Calculated properties

| Formula | Symmetry | System | Functional | Result | experiment |
|---|---|---|---|---|---|
| BaTi2AlO6 | Cm, monoclinic | +2% [001] uniaxial strain, lateral dimensions fixed | PBEsol+DMFT | largest screened d-shell local moment in the paramagnetic phase 0.987 μB; largest instantaneous d-shell magnetic moment 1.382 μB | - |
| CsOsF6 | R-3m | - | DFT-r2SCAN | wavenumber of the lowest-lying optical phonon at the Brillouin zone centre (negative if imaginary) -40.11 cm-1 | - |
| AgCuNi2F8 | Cmmm, orthorhombic | - | r²SCAN+U | electric field gradient (EFG) V_zz at silver nuclei 26.8 ×10²¹ V/m²; EFG asymmetry (Ag) 0.23; electric field gradient (EFG) V_zz at copper nuclei -30.4 ×10²¹ V/m²; EFG asymmetry (Cu) 0.01; unsigned quadrupole coupling constant (QCC) of Cu 162 MHz; maximum copper nuclear quadrupole resonance (NQR) frequency 80.8 MHz | - |
| SrCa2Tl2As4 | C2/m, monoclinic | fixed SrCa2In2As4 cell | DFT-PBEsol | wavenumber of the lowest-lying optical phonon at the Brillouin zone centre (negative if imaginary) 41.46 cm-1 | - |
| NiAu7Zn4 | P-1, triclinic | - | DFT-r2SCAN | N_3d(E_F) of Ni in states/(eV·Ni atom) 0.70; N_5d(E_F) of Au in states/(eV·Au atom) 0.068; N_3d(E_F) of Zn in states/(eV·Zn atom) 0.005 | - |
| LaCu5Au7 | Imm2, orthorhombic | - | DFT-r2SCAN | Bader volume averaged over La sites 19.5 Å^3; Bader volume averaged over Cu sites 11.8 Å^3; Bader volume averaged over Au sites 19.5 Å^3 | - |
| Sr2Mg(BO3)2 | R-3m, rhombohedral | - | r²SCAN with spin–orbit coupling | valence-band spin splitting Δ_v 0.00 meV; coefficient α of the SOC-induced valence-band spin splitting 0.00 eV Å; spin splitting Δ_CB 0.00 meV; coefficient α of the linear-in-k spin splitting in the conduction band 0.00 eV Å | - |
| Zr2AuGa3 | Cm | - | DFT-r2SCAN | mean Bader charge on zirconium atoms 1.43 e; mean Bader charge on gold atoms -1.46 e; mean Bader charge on gallium atoms -0.47 e | - |
| C3H6N8O6 | P-1 | at 1 GPa | HSE06+D3(BJ) | atomic volume 9.5 Å³/atom | C3H6N8O6 (P-1) at ambient pressure: volume = 10.13 Å³/atom (298 K, diffraction) |
| TaNbMn2 | P4/mmm | - | DFT-r2SCAN | theoretical band gap 0.00 eV | - |
| Y2TiMoCSi2 | Cm, monoclinic | Cm-ordered, unlike-pair fraction 100% | PBEsol+DMFT | largest screened d-shell local moment in the paramagnetic phase 0.141 μB; largest instantaneous d-shell magnetic moment 1.724 μB; QP mass enhancement 1.089 | - |
| Li2VHO2 | P-3m1, trigonal | - | DFT-r2SCAN | theoretical band gap 0.59 eV | - |